When K8(H6TeO6)(P8O24)·2H2O (P-1) is calculated with HSE06, the computed band gap is 6.02 eV.
We ran r²SCAN on GdZnAl (P63/mmc) and found that its density is 6.57 g/cm³.
We ran r²SCAN on La2Mn3FeGe4 (P-4m2) and found that its resistivity times mean free path along worst axis is 300 ×10⁻¹⁶ Ω m².
When Hf incorporated on the Mo sublattice in VMoO5 (P4/n) (1 of 4 replaced) is calculated with PBEsol, the lattice constant a is 6.615 Å, the lattice constant c is 4.441 Å, the mean distance from the doped site to its 4 nearest neighbours is 1.934 Å and the change in volume per atom is 1.249 %.
We ran r²SCAN on a dilute Cu solute in ZrRhSn (P-62c) (remark: it replaces Rh) and found that its heat of solution at saturation is 0.16 eV and its change of volume is -0.8 Å³ per solute atom.
When La4CuIn (C2/c) is calculated with r²SCAN, the mean Bader charge (La) is 0.71 e, the mean Bader charge (Cu) is -1.20 e and the mean Bader charge (In) is -1.64 e.
We ran r²SCAN on Y incorporated on the Ta site in O-Ta glass (28.6 at.% Ta, balance O) (averaged over sites) (remark: the same calculation in HSE06 failed its lab check; a learned potential made the glass) and found that its transition level above valence band (0/-1) is 1.47 eV, its transition level above valence band (-1/-2) is 0.60 eV and its transition level above valence band (0/-2) is 1.03 eV.
We ran r²SCAN+SOC on VCo2Pt8 (C2/m) and found that its orbital moments (spins along b, V) is 0.045 μB.
We ran r²SCAN on Bi2AuO5 (P4/ncc) and found that its plasma frequency is 1.42 eV, its rms Fermi velocity is 1.65 ×10⁵ m/s, its resistivity times mean free path is 44.2 ×10⁻¹⁶ Ω m², its lowest plasma frequency is 0.64 eV, its highest plasma frequency is 1.68 eV and its resistivity times mean free path along best axis is 32.3 ×10⁻¹⁶ Ω m².
When NaCrW2O8 (P2/c) is calculated with r²SCAN+U, the nearest neighbours (W–O) is 1.72 Å, the nearest neighbours (Cr–O) is 1.96 Å and the nearest neighbours (Na–O) is 2.33 Å.
We ran r²SCAN shifted to the HSE06 gap on Cd4GeS6 (Cc) and found that its computed onset above band gap is 0.17 eV, its onset of direct absorption at 10 per μm is 3.89 eV, its direct absorption at 589 nm is 0.00 per μm and its efficiency of an ideal solar cell 0.5 μm thick by direct absorption is 10.4 %.
We ran RS-DDH on Cd5OTe4 (I-4m2) and found that its computed smallest direct gap is 1.142 eV.
When Bi2Pd2O7 (Fd-3m) is calculated with r²SCAN shifted to the HSE06 gap, the refractive index at long wavelengths is 2.98, the electronic permittivity is 8.89, the refractive index at 589 nm is 3.47, the onset of direct absorption at 1 per μm is 1.84 eV, the computed onset above band gap is 0.21 eV and the onset of direct absorption at 10 per μm is 2.32 eV.
We ran r²SCAN on Zr2TiNiPd3As4 (Pm) and found that its field gradient Vzz (Ti) is -3.02 ×10²¹ V/m², its field gradient's asymmetry (Ti) is 0.94, its quadrupole coupling size (Ti) is 18.0 MHz, its highest NQR line (Ti) is 3.49 MHz, its field gradient Vzz (Ni) is 0.56 ×10²¹ V/m² and its field gradient's asymmetry (Ni) is 0.91.
We ran r²SCAN+rVV10 on Be3TeSe2 (P61) and found that its density is 4.61 g/cm³, its energy above competing phases is 37 meV/atom and its cohesive energy is 4.01 eV/atom.
We ran r²SCAN on CaMnPa2O8 (Cmmm) and found that its electron density of states mass is 6.5 m_e, its effective density of conduction states at 300 K is 4.1e+20 per cm³, its distance to the next conduction band of its spin is 0.25 eV, its hole mass is 1.4 m_e, its hole density of states mass is 4.1 m_e and its effective density of valence states at 300 K is 2.1e+20 per cm³.
We ran r²SCAN+rVV10 on C18H22NiO14 (P-1) and found that its magnetic moment is 0.00 μB/atom.
When LiTiPt2 (Fm-3m) is calculated with r²SCAN, the formation energy is -0.88 eV/atom.
We ran r²SCAN on Sr2CuTe2F2 (P-4m2) and found that its permittivity at 633 nm (ε1) is 3.1 and its permittivity at 633 nm (ε2) is 0.22.
When Ga17Al12 (I-43m) is calculated with r²SCAN, the electrons per atom (filled shells, Ga 4s) is 1.2, the band centre from the Fermi level (filled shells, Ga 4s) is -5.31 eV, the electrons per atom (filled shells, Ga 4p) is 1.9, the band centre from the Fermi level (filled shells, Ga 4p) is -4.27 eV, the electrons per atom (filled shells, Al 3p) is 2.0 and the band centre from the Fermi level (filled shells, Al 3p) is -4.60 eV.
When BaSn(BO3)2 (R-3) is calculated with r²SCAN shifted to the HSE06 gap, the onset of direct absorption at 1 per μm is 6.33 eV, the computed onset above band gap is 0.61 eV, the onset of direct absorption at 10 per μm is 6.58 eV, the direct absorption at 589 nm is 0.00 per μm and the efficiency of an ideal solar cell 0.5 μm thick by direct absorption is 0.0 %.
We ran r²SCAN+rVV10 on SbBO3 (Cc) and found that its energy above hull is 93 meV/atom, its cohesive energy is 5.47 eV/atom, its density is 4.38 g/cm³ and its formation energy with spin-orbit coupling is -1.930 eV/atom.
When a random alloy of Co2FeAl0.5Si0.5 (Fm-3m) is calculated with r²SCAN, the mixing energy is -20.7 meV/atom, the interaction parameter is -0.331 eV per shared site, the net spin moment is 1.37 μB/atom, the density is 7.50 g/cm³ and the volume above Vegard's law is -0.1 %.
When Sc2Co2In (Cmmm) is calculated with r²SCAN, the permittivity at 633 nm (ε1) is 1.5 and the permittivity at 633 nm (ε2) is 17.
When ordered TaSi0.5Ge1.5 (Cm) is calculated with PBEsol, the longitudinal speed of sound in a polycrystal is 5.708 km/s, the transverse speed of sound in a polycrystal is 3.563 km/s and the elastic Debye temperature is 468.7 K.
When CaHfPt (P4/nmm) is calculated with r²SCAN, the states at the Fermi level is 0.77 per eV per atom.
When V2O5 (P42/m) is calculated with r²SCAN+U+rVV10, the volume is 11.1 Å³/atom. Experiment gives V2O5 (Pmmn) a volume of 12.80 Å³/atom (292 K, diffraction).
When HgUO2(TeO3)2 (C2/m) is calculated with r²SCAN+SOC, the valence spin splitting is 0.00 meV, the valence spin splitting coefficient α is 0.00 eV Å, the conduction spin splitting is 0.00 meV and the conduction spin splitting coefficient α is 0.00 eV Å.
We ran r²SCAN on Rb2LiAlH6 (P-3m1) and found that its quadrupole coupling size (Li) is 0.017 MHz, its highest NQR line (Li) is 0.008 MHz, its field gradient Vzz (Al) is -0.75 ×10²¹ V/m², its field gradient's asymmetry (Al) is 0.00, its quadrupole coupling size (Al) is 2.67 MHz and its highest NQR line (Al) is 0.801 MHz.
We ran r²SCAN on MgRu2Si2 (P4/mbm) and found that its shear modulus is 83.2 GPa, its Young's modulus is 219 GPa, its Poisson ratio is 0.32, its density is 6.82 g/cm³, its hydrostatic bulk modulus is 198 GPa and its universal anisotropy index is 0.79.
We ran r²SCAN on tilasite (CaMg(AsO4)F) and found that its largest Pockels coefficient is 0.00 pm/V, its largest n3r is 0.00 pm/V and its largest n3r over the permittivity along the field is 0.00 pm/V.
We ran r²SCAN with HSE06 band edges on a Nd monovacancy in LiTlNd2Mo4O16 (C2/c) (growth conditions most conducive to defect formation) (remark: further charges may be stable) and found that its formation energy with Fermi level in mid gap is 1.36 eV.